DFT results

r2SCAN+rVV10 predicts that monoclinic Au2 Ca1 F12 (C2) has a hull distance of 0.0 meV per atom, an E_coh of 3.06 eV atom⁻¹, a ρ of 5.24 g cm⁻³ and an energy of formation including the spin-orbit interaction of -1.729 eV atom⁻¹.
r2SCAN+rVV10 predicts that amorphous Ge23Te48Se29 (remark: a learned potential made the glass) has a Born effective charge averaged over Ge atoms of 2.34 e, a Born effective charge averaged over Se atoms of -1.52 e and a Born effective charge averaged over Te atoms of -0.20 e.
r²SCAN gives monoclinic La1 Mn1 O1 Se2 (C2/m) (at 600 K) (remark: metallic, and in good metals electrons carry most of the heat; the lattice part leaves out scattering by electrons, so may be too high) a lattice contribution to the thermal conductivity of 1.7 W m⁻¹ K⁻¹, a lattice thermal conductivity κ_l in the absence of isotopic disorder of 1.7 W m⁻¹ K⁻¹, a κ_L at 100 nm grain size of 1.5 W m⁻¹ K⁻¹, a lattice thermal diffusivity of 0.81 mm²/s, a constant-volume volumetric heat capacity ρc_v of 2.07 MJ/(m³ K) and a C_v-weighted anharmonic phonon linewidth as % of frequency of 5.4.
r2SCAN+rVV10 predicts that K2Np2TiS6 (C2/m) has a V/N of 26.5 Å^3/atom.
r²SCAN gives monoclinic Al1 Ba2 Mg6 (C2/m) a plasma energy of 3.33 eV, a root-mean-square Fermi velocity of 4.74 ×10⁵ m/s, a ρ_0 × λ of 22.6 ×10⁻¹⁶ Ω m², a lowest Drude plasma frequency of 3.23 eV, a plasma frequency along the direction where it is highest of 3.49 eV and an electrical resistivity times electron mean free path (ρ·λ) for transport along the best axis of 20.3 ×10⁻¹⁶ Ω m².
GW (G₀W₀@LDA) predicts that NOF (P212121) (at 4.5 GPa) (remark: doubtful: the cells may differ in a second way, such as a distortion that only some of them made, so their differences needn't come from the stated change) has a computed minimum vertical band gap of 4.897 eV.
r2SCAN with HSE06 band edges gives a Li(Zn) center in monoclinic O9 V2 Zn4 (P21) (site 2a at 0.26 0.38 0.74) a ZPL (e⁻ capture at q = 0) of 3.14 eV, a d_FC (electron capture, initial charge state 0) of 1.00 eV, a mean phonon energy ħω for electron capture at q = 0 of 42 meV, a lower bound on the electron–phonon coupling strength (Huang–Rhys S) for electron capture at defect charge 0 of 24.0, a classical barrier for nonradiative electron capture in the 0 charge state of 1.14 eV and a free-to-bound emission peak (radiative electron capture, initial q = 0) of 2.14 eV.
r²SCAN predicts that a (0001)-oriented rhombohedral Ag6 F12 V1 surface (R-3) (terminated by 3 F over 3 F and 3 Ag, from the bulk band edges) has a surface electron affinity of 6.24 eV.
AFQMC gives tetragonal Ba1 Cs2 H4 (I4/mmm) an E_coh of 2.168 eV atom⁻¹.
GGA-PBEsol gives MgSc2SiN4 (I-42m) a V/N of 12.5 Å^3/atom.
r²SCAN predicts that orthorhombic Ga1 Sc2 Zn5 (Cmcm) has a ρλ along the worst axis of 21.7 ×10⁻¹⁶ Ω m².
r2SCAN+rVV10 predicts that Bi2Ta3Se6 (P63/mcm) has a mean Bader charge on bismuth atoms of 0.42 e, a mean Bader charge on tantalum atoms of 1.51 e and a mean Bader charge on selenium atoms of -0.89 e.
r²SCAN predicts that the (101) surface of ZrNbO4 (I41md) (ending in Zr over O) has a work function of 2.11 eV.
r2SCAN+rVV10 gives monoclinic As1 S1 Se1 (C2/m) a V_zz at the As nucleus of -13.7 ×10²¹ V/m², an EFG asymmetry parameter η at the As site of 0.15, an As quadrupolar coupling constant C_Q (absolute value) of 103 MHz, a frequency of the uppermost As NQR line of 51.6 MHz, a V_zz at the Se nucleus of 28.0 ×10²¹ V/m² and an EFG asymmetry parameter η at the Se site of 0.14.
r2SCAN+rVV10 and r2SCAN gives monoclinic K1 La1 S4 Si1 (P21) (remark: signs depend on the cell's orientation) a piezoelectric constant e14 of -0.01 C/m², a piezoelectric constant e16 of -0.04 C/m², a piezoelectric constant e21 of 0.29 C/m², a piezoelectric constant e22 of 1.21 C/m², a piezoelectric constant e23 of -0.01 C/m² and a piezoelectric constant e25 of -0.04 C/m².
HSE06 gives rhombohedral Co1 F6 Sn1 (R-3) a V/N of 14.6 Å^3/atom. Experimentally, it has a volume of 13.65 Å³/atom (diffraction).
r2SCAN+U gives K4NpO2(SO4)2Cl (P2/c) a spontaneous magnetization of 0.073 T.
r2SCAN+U gives monoclinic Mn1 O8 Ta2 Zn2 (C2/c) (at 600 K) a frequency at which the normalised accumulated lattice thermal conductivity reaches 50% of 49 1/cm and a frequency at which the normalised accumulated lattice thermal conductivity reaches 90% of 197 1/cm.
r2SCAN+rVV10 gives RbPb2InCl8 (P2/m) a mean Rb Bader volume of 26.8 Å3, a mean Pb Bader volume of 25.3 Å3, a mean In Bader volume of 13.8 Å3 and a mean Cl Bader volume of 33.3 Å3.
GGA-PBEsol gives orthorhombic Fe3 Ni7 Pd1 Pt1 (Pmmm) a bulk elastic modulus of 224 GPa.
r²SCAN gives rhombohedral Na4 O8 Tl1 Y3 (R-3m) a DOS effective mass m_d* of the conduction band of 0.40 mₑ, a N_C (300 K) of 6.3e+18 per cm³, an energy separation to the next conduction band of 3.05 eV, a hole effective mass m_h* of 2.4 mₑ, a m*_DOS,h of 5.9 mₑ and a N_v at 300 K of 3.6e+20 per cm³.
r²SCAN predicts that rhombohedral Nd6 O12 Pu1 (R-3) has a magnitude of the Pu spin magnetic moment with spin-orbit coupling, excluding 4f moments of 1.92 μB and a net non-4f spin moment including spin–orbit interaction of 1.87 μB per formula unit.
r²SCAN predicts that cubic Cd1 Cs2 F6 Pb1 (Fm-3m) has a computed lowest direct bandgap of 5.08 eV and a computed electronic band gap E_g with SOC included of 4.04 eV.
GGA-PBEsol predicts that monoclinic At1 Ca1 H1 O1 (C2/m) has a V/N of 21.5 Å^3/atom.
r2SCAN+rVV10 gives a (130)-oriented orthorhombic La2 Th1 surface (Immm) a surface energy σ of 0.98 J/m2.
r2SCAN+U gives dioptase (CuSiO3·H2O) a V/N of 9.9 Å^3/atom. In the lab, it shows a volume of 9.34 Å³/atom (diffraction).
r2SCAN+U predicts that Ba16Sc7ZrMo8O48 (I4/mmm) (remark: the magnetic order is undecided) has a largest site-resolved magnetic moment of 1.07 μB, a spontaneous magnetization of 0.03 T and a min(E_non-FM) − E_FM of -10 meV per magnetic atom.
r²SCAN predicts that hexagonal N2 S1 Sb1 Sc4 (P-6m2) has a hyperbolic window width of 0.37 eV and a mean imaginary dielectric constant ε₂ due to interband transitions at wavelengths of 800 to 2500 nm of 30.
r²SCAN predicts that CaGeS2 (Pmn21) has a Ge quadrupolar coupling constant C_Q (absolute value) of 30.5 MHz and a frequency of the uppermost Ge NQR line of 5.03 MHz.
r2SCAN shifted to the HSE06 gap gives wurtzite-stannite Cu2MnSiS4 a long-wavelength index of refraction of 2.47, a high-frequency dielectric constant of 6.11, a refractive index at a wavelength of 589 nm of 2.61, a birefringence in the long-wavelength limit of 0.066, a 589 nm birefringence of 0.085 and an Abbe's number of 13.
r2SCAN with HSE06 band edges predicts that a Si(Al) center in hexagonal Al3 C3 Sc1 (P63/mmc) (site 2c at 1/3 2/3 0.25) (remark: further charges may be stable) has a (0/+1) level relative to the valence band maximum of 0.74 eV and a (0/+1) level's depth below the conduction band minimum of 0.00 eV.
MS-PBEl predicts that orthorhombic Mn1 Pd2 (Cmcm) (remark: not the ground state; doubtful: it includes the strain energy of another functional's geometry) has a formation energy of -0.33 eV atom⁻¹.